DFT results

[r²SCAN+U] FeTa2VO8 (space group #44): density = 7.42 g/cm³, energy above competing phases = 9 meV/atom
[r²SCAN+rVV10] ThCuBi (space group #194): density = 11.50 g/cm³, cohesive energy = 4.73 eV/atom, states at Fermi level = 0.22 per eV per atom
[WC] CaCN2 (space group #166), biaxially strained by +1.5% in the (0001) plane: volume = 14.7 Å³ per atom [observed: unstrained CaCN2 (R-3m): volume 14.54 Å³/atom (diffraction)]
[r²SCAN+U] AgFeF3 (space group #63): density = 5.75 g/cm³, energy above competing phases = 125 meV/atom
[GGA-PBEsol] HfSTe, sheet, bilayer, one layer rotated by 180°, Te directly above Hf: density of states within about 0.2 eV of the Fermi level = 0.232 states/eV per atom
[r²SCAN] Lu2PbC (space group P63/mmc): shear modulus = 58 GPa, Young's modulus = 143 GPa
[r²SCAN+U] MnPdF6 (space group #148): density = 4.62 g/cm³, energy above competing phases = -2 meV/atom
[r²SCAN] ThNi3Zn2 (space group #191): formation energy = -0.34 eV per atom
[r²SCAN+rVV10] Be4OF6 (space group #146): calculated band gap = 9.56 eV
[r²SCAN] LaAl2Ge2 (space group #164): resistivity at 300 K = 24.5 μΩ cm
[r²SCAN] Y2HfWO8 (space group C2): net magnetic moment = 0.00 μB per atom
[PET-OMat-S (machine-learned potential)] Cu2O (space group #224), biaxially strained by +1.5% in the (001) plane, cell otherwise fixed: energy relative to the unstrained cell = 3.675 meV/atom, mean in-plane stress, positive in tension = 3.011 GPa
[PET-OMat-S (machine-learned potential)] hcp Y (space group P63/mmc): lowest optical phonon at the zone centre (negative if imaginary) = 77.20 cm⁻¹
[rev-vdW-DF2] 3R-NbS2, sheet, N = 4 layers (remark: doubtful: differences from other cells or methods may come from unequal k-meshes, smearings or other settings): cleavage energy = 0.43 J/m²
[r²SCAN] ZrPt2Zn (space group Fm-3m): density = 13.70 g/cm³, cohesive energy = 5.53 eV/atom, states at Fermi level = 0.46 per eV per atom
[rev-vdW-DF2] ZnGeAs2 (space group P-4m2): formation energy = -0.13 eV per atom [observed: ZnGeAs2 (I-42d): formation enthalpy -73.2 kJ/mol]
[GGA-PBE] AgCl (space group #194): volume = 26.4 Å³ per atom [observed: AgCl (Fm-3m): volume 21.33 Å³/atom (diffraction)]
[PET-OMAD-S (machine-learned potential)] tetragonal TlInSe2: volume = 27.1 Å³ per atom [observed: volume 27.77 Å³/atom (diffraction)]
[r²SCAN] NaNi3B2 (space group #180): net magnetic moment = 0.00 μB per atom
[GGA-PBEsol] WMoGe2Si2 (space group #99): lattice constant a = 3.249 Å, lattice constant c = 8.002 Å, density = 9.460 g/cm³, mean distance to the nearest neighbour = 2.620 Å
[PBEsol with the coupling to phonons, with spin-orbit coupling] KHg2Tl2 (space group #139): Sommerfeld coefficient γ, with spin-orbit coupling = 14.12 mJ/(mol K²)
[r²SCAN] YIr2Si2 (space group #129): net magnetic moment = 0.00 μB per atom
[MACE-MPA-0 (machine-learned potential)] LaAl6 (space group Pm-3m): formation energy = 0.60 eV per atom
[r²SCAN] CdSnS2 (space group #166): volume = 22.5 Å³ per atom